First-principles data

| formula | symmetry | method | result | measured |
|---|---|---|---|---|
| BiTeF | P3m1 | vdW-DF3-opt2 | net magnetic moment μ 0.00 μB/atom | - |
| spinel Li2MoO4 | - | PET-OMAD-S (machine-learned potential) | atomic volume 10.6 A^3/atom | Li2MoO4 (R-3): volume 13.49 Å³/atom (150 K, diffraction) |